r2SCAN meta-GGA predicts that CsAgTe3 [C2/c] has a volume of 39.5 Å³ per atom.
DFT-LDA gives AgCuP2N4 [#82] (1:1 superlattice) a volume of 10.0 Å³ per atom.
GFN1-xTB (tight binding) predicts that BeTe [F-43m] (+1.2% biaxial strain in the (110) plane) has a volume of 21.8 Å³ per atom.
r2SCAN meta-GGA predicts that Ir3RhLa2As4 [#115] has a volume of 18.7 Å³ per atom.
MACE-MPA-0 (machine-learned potential) predicts that SnZn2Ag4SiO8 [#1] (under biaxial strain of -0.8% in the (100) plane) has a volume of 14.5 Å³ per atom.
DFT (PBEsol) gives GaInAg2O4 [#51] a volume of 13.2 Å³ per atom.
r2SCAN meta-GGA predicts that RuSb [#62] has a volume of 18.5 Å³ per atom. Measurements on RuSb (Pnma) find a volume of 18.15 Å³/atom (diffraction).
r2SCAN meta-GGA predicts that SrPdO3 [P63mc] has a volume of 13.9 Å³ per atom.
DFT (PBEsol) predicts that Cu3Ag2Cd [Cmmm] has a volume of 14.5 Å³ per atom.
r2SCAN+U+rVV10 gives Ni2Bi2O5 [#2] a volume of 13.6 Å³ per atom.
HSE06 hybrid DFT predicts that Rh2NiSb [I4/mmm] has a volume of 14.4 Å³ per atom.
HSE06+D3 gives SiH3F2NOS [#2] (external pressure of 0.5 GPa) a volume of 13.2 Å³ per atom.
r2SCAN meta-GGA gives TiTa2Fe8Al [P3m1] a volume of 13.2 Å³ per atom.
r2SCAN+D3(BJ) gives In3GaSe2S2 [R3m] a volume of 26.7 Å³ per atom.
HSE06 hybrid DFT predicts that Sc3FeCu2O7 [#160] has a volume of 12.2 Å³ per atom.
r2SCAN+SOC gives ordered Si0.3Ge0.7 [#160] a volume of 21.9 Å³ per atom.